r2SCAN+U predicts that LiFeP2O7 (space group C2) has a P-site Vzz of 5.53 ×10²¹ V/m² and a P quadrupolar asymmetry parameter ηQ of 0.08.
r2SCAN+rVV10 predicts that PSnSr (space group P4/nmm) has a number of electrons in occupied 5s states per Sn atom of 1.5, an EF-referenced center of mass of the occupied Sn 5s partial DOS of -7.30 eV, a number of electrons in occupied 5p states per Sn atom of 2.5, a number of electrons in occupied 3p states per P atom of 4.5 and an EF-referenced center of mass of the occupied P 3p partial DOS of -2.05 eV.
r2SCAN+rVV10 predicts that CsHoS4Si (space group P212121) has a bulk-to-shear modulus ratio of 1.89, a longitudinal sound velocity of 3.48 km s⁻¹, a speed of sound (transverse waves) of 1.94 km s⁻¹, a mean sound velocity vm of 2.16 km s⁻¹, a TD of 216 K and a minimum lattice thermal conductivity of 0.46 W m⁻¹ K⁻¹.
r2SCAN predicts that BCo3FeY (space group P6/mmm) has a Drude plasma frequency of 2.43 eV, a root-mean-square Fermi velocity of 2.06 ×10⁵ m/s, an electrical resistivity times electron MFP of 20.6 ×10⁻¹⁶ Ω m², a ħω_p,min of 2.40 eV, a largest principal value of ωp of 2.48 eV and a product of resistivity and electron mean free path along the most favourable axis of 20.5 ×10⁻¹⁶ Ω m².
anisotropic Eliashberg theory in r2SCAN gives CaLa2Ru6P6 (space group Immm) an anisotropic Eliashberg Tc (r2SCAN, with any spin-orbit correction) of 2.3 K.
r2SCAN with independent particles and HSE06's gap, where absorption reaches 1 per μm predicts that F6O2Si3 (space group C2/c) has a photon energy at which the absorption coefficient reaches 1 μm⁻¹ of 2.59 eV.
r2SCAN+rVV10 gives monoclinic ZnWO4(010) on an orthorhombic AlGaN2(010) [wurtzite (10-10)] substrate an interfacial work of separation of 1.80 J m⁻², a closest atomic contact across the interface of 1.98 Å and an interface dipole (ID) of -0.424 eV.
r2SCAN predicts that HfMoMn (space group Imma) has a magnitude of the spin contribution to the hafnium magnetic moment in the presence of SOC of 0.15 μB and a magnitude of the spin contribution to the manganese magnetic moment in the presence of SOC of 2.53 μB.
r2SCAN gives Eu3WO6Cl3 (space group P63/m) a number of electrons in occupied 5d states per Eu atom of 1.1, a europium 5d band centre (filled states only, valence band top at zero) of -2.73 eV, a number of electrons in occupied 4f states per Eu atom of 6.2, a europium 4f band centre (filled states only, valence band top at zero) of -0.93 eV, a number of electrons in occupied 5d states per W atom of 3.0 and a tungsten 5d band centre (filled states only, valence band top at zero) of -4.52 eV.
r2SCAN predicts that CoPd3 (space group I4/mmm) has a Drude plasma frequency of 5.42 eV, a root-mean-square Fermi velocity of 3.98 ×10⁵ m/s, an electrical resistivity times electron MFP of 9.00 ×10⁻¹⁶ Ω m², a ħω_p,min of 4.66 eV, a largest principal value of ωp of 5.76 eV and a product of resistivity and electron mean free path along the most favourable axis of 8.05 ×10⁻¹⁶ Ω m².
r2SCAN shifted to the HSE06 gap gives Cr2O8Zr (space group Pmn21) a long-wavelength refractive index of 2.03, a high-frequency dielectric constant of 4.11, a n(589 nm) of 2.13, a Δn (long-wavelength limit) of 0.008, a Δn at 589 nm of 0.006 and an Abbe value of 13.
PBE predicts that rocksalt hafnium nitride (space group Fm-3m) has an orientation-averaged shear modulus G of 152 GPa, a tensile modulus (isotropic) of 383 GPa, a polycrystalline Poisson's ratio ν of 0.259, an elastic constant C11 of 572 GPa, an elastic constant C12 of 111 GPa and an elastic constant C13 of 111 GPa. When it is measured, the shear modulus is 202 GPa (cubic), the Young's modulus is 411 GPa (rock salt), the Poisson's ratio is 0.25 (cubic), the C11 is 679 GPa (295 K, neutron scattering) and the C12 is 119 GPa (rock salt).